| crystal | space group | case | theory | remark | result | measured |
|---|---|---|---|---|---|---|
| BeLaSiH | P4/nmm | - | r²SCAN | - | phonon-limited resistivity at 300 K along the most conductive direction (r2SCAN) 66.18 micro-ohm cm; resistivity anisotropy ρ<sub>max</sub>/ρ<sub>min</sub> (r2SCAN) 1.06; ρ<sub>ph</sub>(77 K) from Ziman's formula with r2SCAN 10.21 micro-ohm cm; temperature coefficient of the phonon-limited resistivity at 300 K 0.39 % per K; electron transport lifetime τ<sub>tr</sub> at 300 K (Drude model, r2SCAN) 10.3 fs; Drude plasma frequency calculated with r2SCAN 2.62 eV | - |
| CdCr2S4 | I41/amd | Bi substituting for Cd, 1 in 4 | DFT-LDA | doubtful: the moment doesn't fit the electron count, so bands are partly filled on this k-mesh | calculated ε(lowest unoccupied) − ε(highest occupied) 0.000 eV | - |
| PtCu3 | Pm-3m | - | GGA-PBEsol | without LO-TO splitting | ω<sub>max</sub>(Γ) 240 cm-1 | - |
| cubic boron phosphide | - | - | PET-MAD-S 1.6 (machine-learned potential) | - | mean phonon thermal conductivity κ<sub>ph</sub> at a temperature of 300 K 477.2 W m⁻¹ K⁻¹; isotropic average of the lattice thermal conductivity tensor at 300 K in the absence of isotopic disorder 527.9 W m⁻¹ K⁻¹ | thermal conductivity = 350 W/(m K) (300 K) |